Simulation summary

When Ba5Nb2Pd4 (P4/mmm) is calculated with GGA-PBEsol, the net spin moment is 0.00 μ_B/atom.
When rhombohedral ZnMgO2 (#160) is calculated with PET-OMat-S (machine-learned potential), the mean atomic volume is 12.3 A^3/atom.
We ran r²SCAN+rVV10, from the optical spectrum on tetragonal ZrI (#129) and found that its free-carrier plasma energy is 3.12 eV.
We ran r²SCAN+rVV10 on monoclinic SnThLa2S6 (#11) and found that its crystallographic density Dx is 5.55 g/cm³, its energy above the lowest-energy combination of other phases is 114 meV/atom and its cohesive energy (E_coh) is 5.67 eV atom⁻¹.
We ran GGA-PBE on tetragonal MoTiN (#109) (in the unit cell of TiMoC) and found that its average DOS within approximately ±0.2 eV of the Fermi level is 0.880 states/eV per atom.
When cubic Pb2Na2O3 (#199) is calculated with HSE, the computed smallest direct band-gap energy Eg,dir is 1.99 eV, the crystallographic density Dx is 6.83 g/cm³ and the energy above the lowest-energy combination of other phases is 32 meV/atom.
We ran HSE06@PBE on alpha-quartz SiO2(0001) surface (film 9.1 angstroms in thickness) and found that its computed VBM–CBM gap is 5.54 eV. Measurements on bulk SiO2 (P3121) find a band gap of 8.6 eV (XPS valence edge plus core-level electron energy loss onset).
We ran r²SCAN+U on rhombohedral Pd3NiAg4F12 (#146) and found that its crystallographic density Dx is 6.28 g/cm³.
We ran rev-vdW-DF2 on orthorhombic ErSI (#59) and found that its crystallographic density Dx is 5.48 g/cm³ and its energy above the lowest-energy combination of other phases is -3 meV/atom. Experiment gives ErSI (hexagonal) a density of 5.39 g/cm³ (X-ray density).
When cubic AlP is calculated with rSCAN, the average electron effective mass is 0.32 m_e.
We ran PET-OMAD-S (machine-learned potential) on hexagonal close-packed Y (4 GPa) (remark: without LO-TO splitting) and found that its maximum zone-center phonon frequency (no LO-TO splitting) is 140 cm⁻¹.
When trigonal GaSrGeH(01-11) surface (#156) is calculated with r²SCAN+rVV10 (remark: may be polar), the surface energy γ is 1.12 J/m².
When CrB-type ScSi is calculated with GGA-PBEsol, the bulk resistivity at room temperature is 17.4 micro-ohm cm. In the lab, it shows a resistivity of 30 μΩ cm (293 K).
When LuAgTe2 (R3m) is calculated with r²SCAN+rVV10, the mean atomic volume is 30.7 A^3/atom.
When cubic Mg2Si (#225) is calculated with HSEsol, the mean atomic volume is 20.9 A^3/atom. In experiments on it, the volume is 21.22 Å³/atom (diffraction).
When Cs2AgSbBr6 double perovskite (Fm-3m) is calculated with GLLB-SC, the computed direct band gap is 2.595 eV.
When K2BrI (P4/mmm) (+4.5% shear strain between [100] and [001]) is calculated with GGA-PBE, the mean nearest-neighbor separation is 3.542 Å, the shortest I–X distance (X in the first shell) is 3.666 Å and the longest I bond length in the first coordination shell is 3.720 Å.
We ran HSE on the neutral Se self-interstitial (Se_i) in tetragonal Cd2SeTe (#115) (32-atom supercell at +2% (001) epitaxial strain) and found that its computed widest gap in the density of states around EF is 1.595 eV and its computed HOMO-LUMO gap is 1.595 eV.
We ran PET-MAD-S 1.6+D3(BJ) (machine-learned potential) on an atomically thin sheet of monoclinic ZrHf3SSe7 (#8) (1 ML) and found that its cleaving energy is 0.34 J/m².
When tetragonal BiInAu (#129) is calculated with SevenNet-0 (machine-learned potential) (remark: without LO-TO splitting), the maximum zone-center phonon frequency (no LO-TO splitting) is 107 cm⁻¹.
When rhombohedral AlH3 (#167) (ε_biax = -0.75% in the (0001) plane) is calculated with PET-OMat-S (machine-learned potential), the strain energy Es is 0.156 meV/atom and the average in-plane normal stress (+ tensile, − compressive) is -0.382 GPa.
We ran at 0 K, r²SCAN on hexagonal Cs2S2O6 (#186) and found that its maximum rij^S is 1.43 pm/V, its maximum clamped n³r/ε (ε along the applied field) is 0.78 pm/V and its clamped Pockels figure of merit n³r maximised over direction is 5.0 pm/V.
We ran LAK on tetragonal AuBaSF (#129) and found that its mean atomic volume is 21.9 A^3/atom.
We ran r²SCAN+U on monoclinic TiNi2Ag2O5 (#6) (remark: the magnetic order is undecided) and found that its net spin moment is 0.20 μ_B/atom.